GGA-PBE predicts that the (10-10) surface of wurtzite ZnO (P63mc) (5.6 Å film) has a conduction band minimum below the vacuum level of 4.2 eV. Measurements on it find a surface electron affinity of 4.6 eV (single crystal, (10-10) face, sputtered and annealed, extrapolated to time zero after annealing, ARUPS).

r2SCAN+rVV10 gives Li2CuP (P63/mmc, No. 194) a V/N of 13 Å^3/atom. Experimentally, it has a volume of 13.67 Å³/atom (150 K, diffraction).

GGA-PBEsol predicts that Ge2SiN4 (Cc, No. 9) has a lattice parameter a of 6.755 Å, a unit-cell edge length b of 9.487 Å, a cell parameter along the c axis of 5.810 Å, a density of 5.022 g cm⁻³, a nearest-neighbor distance averaged over all atoms of 1.789 Å and a lattice parameter β (conventional cell) of 125.4 degrees.

r²SCAN predicts that Na14Bi5 (I-4) has a magnetic moment per atom of 0.0 μB per atom.